Compound  Symmetry  System  Method  Directionally averaged linear coefficient of thermal expansion (CTE) at 300 K [ppm/°C]  Grüneisen γ(300 K)  Isobaric heat capacity Cp at T = 300 K [J/(mol K)]  Entropy S at T = 298.15 K [J/(mol K)]  experiment
fcc Ir  Fm-3m  at 8 GPa  PET-OMAD-S (machine-learned potential)  5.264  2.310  24.03  33.12  Ir (Fm-3m) at ambient pressure: linear thermal expansion coefficient 6.8 10⁻⁶/K (293 K), Grüneisen parameter 2.39, standard entropy 35.5 J/(mol K) (298.15 K, evaluated compilation); Ir (fcc, Fm-3m) at ambient pressure: heat capacity 25 J/(mol K)
B2 MgAu  -  -  PET-OMAD-S (machine-learned potential)  21.18  2.391  49.36  80.42  heat capacity 49.8 J/(mol K) (290 to 373 K, mean over 17-100 C)
rock-salt CaO  Fm-3m  at 8 GPa  GGA-PBEsol  8.382  1.417  41.32  36.50  CaO (Fm-3m) at ambient pressure: linear thermal expansion coefficient 13.8 10⁻⁶/K (273 to 1973 K), Grüneisen parameter 1.31, heat capacity 42 J/(mol K) (single crystal, 298 K); CaO (lime, Fm-3m) at ambient pressure: standard entropy 38.2 J/(mol K)
rock salt SrSe  -  -  GGA-PBE  15.67  1.499  49.64  83.44  -
Mg2AgAuSb2  P-4m2  -  GGA-PBEsol  15.00  1.842  148.08  236.88  -
BaSr3Te4  Pm-3m  -  GGA-PBEsol  15.25  1.467  200.08  377.76  -
L12 LaPd3  Pm-3m  -  GGA-PBEsol  13.08  2.283  100.36  163.96  -
ordered KI0.5Br0.5  P4/mmm  -  GGA-PBEsol  44.58  1.736  52.62  103.88  -
Ir3 V1  Pm-3m  -  GGA-PBEsol  6.551  2.408  97.36  130.36  -
MoW3  Fm-3m  -  GGA-PBEsol  4.578  1.706  96.16  127.20  -
Ag1 Cu1 I2  P-4m2  -  GGA-PBEsol  10.95  0.981  98.68  196.32  -
Lu1 Mg3 Sc2  P-3m1  -  PET-OMAD-S (machine-learned potential)  15.28  1.272  144.00  212.40  -
Cd1 O1  Fm-3m  at 6 GPa  GGA-PBEsol  9.632  1.739  44.62  54.26  Cd1 O1 (Fm-3m) at ambient pressure: heat capacity 43.43 J/(mol K); Cd1 O1 (NaCl type, Fm-3m): linear thermal expansion coefficient 13.4 10⁻⁶/K (mean coefficient on heating, labelled alpha-1000); Cd1 O1 (fcc, Fm-3m) at ambient pressure: standard entropy 54.8 J/(mol K) (298 K)
TaNbP2  Pc  -  PET-OMAD-S (machine-learned potential)  6.371  1.544  87.32  96.00  -
rock salt KI  -  at 2 GPa  PET-OMAD-S (machine-learned potential)  31.38  1.876  51.54  98.98  KI (3-layer polytype, Fm-3m) at ambient pressure: Grüneisen parameter 1.61 (from measured expansion and compressibility, Cv taken as 3R); KI (Fm-3m) at ambient pressure: linear thermal expansion coefficient 43 10⁻⁶/K (313 K), heat capacity 52 J/(mol K) (270 K), standard entropy 106.3 J/(mol K) (298.15 K)
bcc K  -  at 2 GPa  GGA-PBEsol  22.61  0.873  25.60  54.55  K (Im-3m) at ambient pressure: linear thermal expansion coefficient 84 10⁻⁶/K (273 to 373 K, mean linear), Grüneisen parameter 1.34 (298 K, from thermal expansion data), heat capacity 29 J/(mol K) (273 K), standard entropy 64.7 J/(mol K) (298 K)
ordered InSb0.25As0.75  P-43m  -  PET-OMAD-S (machine-learned potential)  6.479  0.740  48.04  81.14  -
face-centered cubic Sr  -  -  PET-OMAD-S (machine-learned potential)  23.60  1.046  25.24  53.66  linear thermal expansion coefficient 22.5 10⁻⁶/K (298 K, CRC Handbook value), Grüneisen parameter 1, heat capacity 26.3 J/(mol K) (298 K), standard entropy 55.69 J/(mol K) (298 K)
zinc blende AlSb  -  -  GGA-PBEsol  4.005  0.499  45.64  66.36  linear thermal expansion coefficient 4.2 10⁻⁶/K (sphalerite, 300 K), Grüneisen parameter 0.6 (high-temperature value, thermal expansion), heat capacity 10.92 cal/(mol K) (273.15 K), standard entropy 63 J/(mol K) (zincblende, 298 K)
B2 TiFe  -  -  GGA-PBEsol  7.369  1.539  45.50  48.34  heat capacity 46.75 J/(mol K) (298 K), standard entropy 52.7 J/(mol K) (cubic, 298 K)
diamond (C)  -  at 6 GPa  GGA-PBE  1.010  0.750  6.233  2.359  C (diamond, Fd-3m) at ambient pressure: linear thermal expansion coefficient 1 10⁻⁶/K (298 K), Grüneisen parameter 1.1 (293 K, from expansion), heat capacity 6.13 J/(mol K) (300 K, type IIb), standard entropy 2.4 J/(mol K) (298 K)
zircon-type LuAsO4  -  -  PET-OMAD-S (machine-learned potential)  -1.260  -0.178  114.90  133.32  -
rock-salt ZrN  Fm-3m  -  DFT-LDA  5.807  1.759  39.66  36.92  linear thermal expansion coefficient 7.24 10⁻⁶/K (293 to 1373 K, 4.4% porosity), heat capacity 39.6 J/(mol K) (rock salt), standard entropy 9.23 cal/(mol K) (298 K)
rock salt HfN  -  -  GGA-PBEsol  6.060  1.831  40.08  44.20  linear thermal expansion coefficient 6.9 10⁻⁶/K (293 to 1373 K, porosity 3.1%), heat capacity 40.4 J/(mol K), standard entropy 45.66 J/(mol K) (298 K)